Calculated properties

Compound; Symmetry; Functional; Remark; Formation energy [eV per atom]; experiment
Cs2GaBiH2; Imm2; r²SCAN+rVV10; -; -0.4; -
LaYO2Br2; P4mm; r2SCAN meta-GGA; -; -3.2; -
NdThGeP; I41md; r2SCAN meta-GGA; -; -1.4; -
MoSiAs; P4/nmm; DFT (PBEsol); -; -0.3; -
KTh2Te6; Amm2; r²SCAN+rVV10; -; -1.3; -
Rb2CaAu2H2; I4/mmm; r2SCAN meta-GGA; -; -0.4; -
lutetium oxybromide; R-3m; r2SCAN meta-GGA; -; -3.1; -
NiSnF6; R-3; DFT (PBE); -; -2.2; -
TlGeBr3; R3c; r2SCAN meta-GGA; -; -0.7; -
Y2Co3Ir; R-3m; r2SCAN meta-GGA; -; -0.4; -
Sr2HgP2; I4/mmm; r²SCAN+rVV10; -; -1.0; -
Rb2MgTi5O12; Imm2; r²SCAN+rVV10; -; -3.2; -
PtCaO2; R-3m; DFT (PBEsol); -; -1.4; -
TiAg; P-3m1; DFT-LDA; -; 0.0; TiAg (P4/nmm): formation enthalpy = -3.199 kJ/mol (powder, direct synthesis calorimetry)
CePtSi2; Cmcm; r2SCAN meta-GGA; -; -1.1; -
Cr2AlC MAX phase; P63/mmc; r2SCAN meta-GGA; -; -0.1; -
Mg2FeCoSi2; Pmc21; r2SCAN meta-GGA; -; -0.2; -
LaSbSe; P4/nmm; r2SCAN meta-GGA; -; -1.8; -
NbVC; P3m1; AM05; doubtful: it includes the strain energy of another functional's geometry; -0.5; -
vanadium(II) bromide; P-3m1; r²SCAN+U+rVV10; -; -1.2; formation enthalpy = -87.3 kcal/mol (298 K)
Sr3MnO5; P4/mmm; r²SCAN+U; -; -2.8; -
ScB12; Fm-3m; r2SCAN meta-GGA; -; -0.2; -
Sn2Sb2Te5; P-3m1; r²SCAN+rVV10; -; -0.2; -
ZrSiC2; R3m; SevenNet-l3i5 (machine-learned potential); -; 0.1; -